We ran r2SCAN meta-GGA on orthorhombic BaAuInSn₂ (space group #44) and found that its states at Fermi level with spin-orbit coupling is 0.31 per eV per atom. In experiments on Ni3Al (Cu3Au type, Pm-3m), the band gap is 0 eV (a metal, no gap). When Ni3Al (space group I4/mmm) is calculated with HSE06 hybrid DFT, the calculated band gap is 0.0 eV. We ran r2SCAN meta-GGA on tetragonal FeIr₃Al₂ (space group #123) and found that its magnetisation is 0.63 T and its spin polarisation at Fermi level is -40 %. When hexagonal TiNb₂Zn₆ (space group #191) is calculated with r2SCAN meta-GGA, the bulk modulus is 137 GPa. We ran r2SCAN meta-GGA on orthorhombic La₃Al₂Ge₂ (space group #71) and found that its log moment slope with log volume is 0.12 and its hydrostatic bulk modulus is 65.8 GPa. When Fe on Al's site in Bi2Al4O9 (space group Pbam) (site 4e at 0 0 0.26) is calculated with r2SCAN with HSE06 band edges, the unpaired electrons (charge +2) is 3, the unpaired electrons (charge +1) is 4, the unpaired electrons (charge 0) is 5 and the unpaired electrons (charge -1) is 4. Experimentally, HgS (F-43m) has a volume of 25.05 Å³/atom (diffraction). We ran r2SCAN meta-GGA on β-HgS (space group F-43m) and found that its volume is 26 Å³/atom. When NiRh4Pt4 (space group I4/mmm) is calculated with r2SCAN meta-GGA, the volume is 14 Å³/atom.